C10H8Br2N2Pd (space group C2/c)
functional: r2SCAN+rVV10
cell volume per atom: 11.5 Å3/atom
measured: volume = 11.84 Å³/atom (150 K, diffraction)

tetragonal Y2CoNi4Si3 (space group #115), -2% uniaxial deformation along [100]
functional: r²SCAN
cell volume per atom: 14.6 Å3/atom

orthorhombic AuAlS2 (space group #49)
functional: MACE-MPA-0+D3(BJ) (machine-learned potential)
cell volume per atom: 21.1 Å3/atom

orthorhombic CsGdHgSe3 (space group #63)
functional: BEEF-vdW
cell volume per atom: 34.2 Å3/atom
measured: volume = 31.44 Å³/atom (153 K, diffraction)